r²SCAN+rVV10 predicts that a neutral V_Ni center (site 2 of 3) in tetragonal yttrium nickel gold arsenide (Y2Ni4AuAs3) [No. 115] (30-atom cell) has a density of states within about 0.4 eV of the Fermi level of 0.568 states/eV per atom. r²SCAN predicts that orthorhombic V-Mn-Co-Ir compound VMnCoIr [No. 47] has a net magnetic moment of 1.46 μB/atom. r²SCAN gives PaIr3 [Pm-3m] a volume of 16.8 Å³/atom. Experiment gives it a volume of 16.57 Å³/atom (diffraction). HSE gives monoclinic sodium indium molybdenum selenide (Na2In2Mo9Se11) [No. 15] a formation energy of -0.68 eV/atom. GGA-PBEsol predicts that tetragonal tungsten carbide (WC) [No. 129] (remark: doubtful: two programs disagree under PBEsol) has an extinction coefficient at 589 nm of 3.833 and an extinction coefficient at 193 nm of 2.083. r²SCAN gives La2SiO5 [P21/c] a specific heat at 300 K of 0.391 J/(g K). r²SCAN predicts that hexagonal Sc-Ag-Zn compound ScAgZn6 [No. 187] has a nearest neighbours (Zn–Zn) of 2.68 Å, a nearest neighbours (Sc–Zn) of 2.77 Å and a nearest neighbours (Ag–Zn) of 2.80 Å. HSE gives monoclinic Rb2VPoSe2 [No. 12] a computed band gap of 1.62 eV. HSE06+SOC predicts that orthorhombic Ca-Mg-Sn compound CaMgSn [No. 62] has a undoped Seebeck coefficient (c, 300 K) of -81 μV/K, a undoped Seebeck coefficient (c, 600 K) of -79 μV/K and a undoped Seebeck coefficient (c, 900 K) of -65 μV/K. r²SCAN+rVV10 gives triclinic C4H10ClNO [No. 2] an electron density of states mass of 2.8 m_e, an effective density of conduction states at 300 K of 1.2e+20 per cm³, a distance to the next conduction band of 0.22 eV, a hole mass of 5.3 m_e, a hole density of states mass of 6.7 m_e and an effective density of valence states at 300 K of 4.4e+20 per cm³. HSE gives a S_Se center (next to 3 Ba, 2 Ca and 1 Sr) in monoclinic barium strontium calcium selenide (Ba2SrCaSe4) [No. 10] (1 in 24) a lattice constant a of 7.788 Å, a lattice constant b of 4.499 Å, a lattice constant c of 7.807 Å, a mean distance from the doped site to its 6 nearest neighbours of 3.131 Å and a change in volume per atom of -0.433 %. r²SCAN predicts that orthorhombic La-Co-In compound La7Co2In2 [No. 65] has a quadrupole coupling size (In) of 114 MHz and a highest NQR line (In) of 18.8 MHz. r²SCAN+rVV10 with HSE06 band edges predicts that orthorhombic InPO4(011)/orthorhombic Ta3N5(110) has a valence offset (film less substrate) of -1.80 eV and a conduction offset (film less substrate) of 0.488 eV. r²SCAN gives orthorhombic V-Fe-Co-Ir compound VFeCoIr [No. 47] a mean Bader charge (V) of 1.15 e, a mean Bader charge (Fe) of 0.26 e, a mean Bader charge (Co) of -0.13 e and a mean Bader charge (Ir) of -1.29 e. r²SCAN+U predicts that CuFe2O2(PO4)2 [P21/c] has an electrons per atom (filled shells, Cu 3d) of 9.0, a band centre from the Fermi level (filled shells, Cu 3d) of -2.76 eV, an electrons per atom (filled shells, Fe 3d) of 5.6, a band centre from the Fermi level (filled shells, Fe 3d) of -5.79 eV, an electrons per atom (filled shells, P 3p) of 1.0 and a band centre from the Fermi level (filled shells, P 3p) of -5.31 eV. r²SCAN predicts that rhombohedral Ba-Pd-Zn compound Ba2Pd2Zn15 [No. 166] has a colour CIELAB (L*) of 86, a colour CIELAB (a*) of -2, a colour CIELAB (b*) of 3 and a colour CIELAB (C*) of 4. r²SCAN predicts that orthorhombic lanthanum platinum zinc germanide (La3Pt2Zn2Ge4) [No. 71] has a plasma frequency of 2.86 eV, a rms Fermi velocity of 4.20 ×10⁵ m/s, a resistivity times mean free path of 28.3 ×10⁻¹⁶ Ω m², a lowest plasma frequency of 2.19 eV, a highest plasma frequency of 3.21 eV and a resistivity times mean free path along best axis of 19.4 ×10⁻¹⁶ Ω m². r²SCAN+rVV10 gives monoclinic copper magnesium indium selenide (CuMg2InSe4) [No. 8] (at 300 K) a lattice thermal conductivity (a) of 4.0 W/(m K), a lattice thermal conductivity (b) of 4.6 W/(m K) and a lattice thermal conductivity (c) of 3.5 W/(m K). HSE predicts that BiCuSeTe [R-3m] has a computed band gap of 0.93 eV. r²SCAN+rVV10 gives 1T-HfS2 [P-3m1] a distance to the next valence band of 0.09 eV. r²SCAN gives NaBiF6 [R-3] an elastic constant (C15) of -4.0 GPa. PET-OMat-S (machine-learned potential) predicts that Be3Hg2Zn3S8 [P3m1] has a lowest optical phonon at the zone centre (negative if imaginary) of 23.80 cm⁻¹. r²SCAN predicts that Hf2AlSi3 [Amm2] has an interband ε2 (3 eV) of 22 and an interband ε2 (5 eV) of 14. r²SCAN gives Li3TaNb2Co3Al3 [Imm2] (Imm2 order with 33% unlike pairs) a volume of 13.4 Å³/atom.